First-principles data

With r2SCAN, we obtain for La3Pd2Sn2 (Pbcm, #57) a La 5d contribution to N(EF) in states per eV per La atom of 0.65, a La 4f contribution to N(EF) in states per eV per La atom of 0.064, a Pd 4d contribution to N(EF) in states per eV per Pd atom of 0.13, a Sn 5s contribution to N(EF) in states per eV per Sn atom of 0.012 and a Sn 5p contribution to N(EF) in states per eV per Sn atom of 0.25.
With r2SCAN, we obtain for Ba2Sn3 (Cmce, #64) a G of 17.1 GPa, a Young's modulus of 43.8 GPa, a Poisson's ratio σ of 0.29, a ρ of 5.89 g/cc, a bulk modulus B of 33.9 GPa and a Ranganathan–Ostoja-Starzewski anisotropy index of 0.33.
Calculations on LaPd2Sb2(103) (P4/nmm, #129) with r2SCAN+rVV10 yield a workfunction of 4.19 eV.
With r2SCAN+rVV10, we obtain for CaHBr (P4/nmm) (at 300 K) a heat-carrier mean free path (median) of 17 nm, a median group velocity of heat-carrying phonons of 2.5 km/s and a median heat-carrier lifetime of 6.6 ps.
With r2SCAN+U, we obtain for LiFeP2O7 (C2) an average volume per atom of 10.6 Å³ per atom. As measured, LiFeP2O7 (P21) has a volume of 11.51 Å³/atom (diffraction).
With GW (G0W0@r2SCAN), we obtain for Sr3MgNb2O9 (P-3m1, #164) a theoretical electronic band gap of 4.84 eV.
With r2SCAN, we obtain for Zr2TiNi4Sb4 (I-42m, #121) an rms vibrational amplitude of zirconium in the c direction at 298 K of 0.062 Å, an rms displacement of Zr perpendicular to c at 298 K of 0.063 Å, an rms vibrational amplitude of titanium in the c direction at 298 K of 0.072 Å, an rms displacement of Ti perpendicular to c at 298 K of 0.069 Å, an rms vibrational amplitude of nickel in the c direction at 298 K of 0.072 Å and an rms displacement of Ni perpendicular to c at 298 K of 0.071 Å.
Calculations on Ba2CuZnO4 (P4/mmm, #123) with SevenNet-l3i5 (machine-learned potential) (remark: without LO-TO splitting) yield a top zone-centre optical mode of 767 cm^-1.
With PET-OMat-S (machine-learned potential), we obtain for Sc3RuGaAl2Ge2 (Amm2, #38) a lowest optical phonon frequency at Γ (imaginary shown as negative) of 129.0 cm^-1.
With HSE06+SOC, we obtain for electrons in AgZnPS4 (I-4, #82) a S (600 K, doping 1e+18 cm⁻³) of -756 μV K⁻¹, a S (600 K, doping 1e+19 cm⁻³) of -557 μV K⁻¹, a S (600 K, doping 1e+20 cm⁻³) of -362 μV K⁻¹ and a S (600 K, doping 1e+21 cm⁻³) of -174 μV K⁻¹.
With r2SCAN+U shifted to the HSE06 gap, we obtain for Mg2Mn3O7 (P-1, #2) a refractive index at 589 nm for light polarized at 35° to b of 2.14, an index of refraction at 62° to the a-axis for a wavelength of 589 nm of 2.35 and a refractive index (589 nm, 27° from c) of 2.56.
Calculations on Zn5Al4S11 (P1, #1) with r2SCAN yield a G of 32 GPa and a Young's modulus of 80 GPa.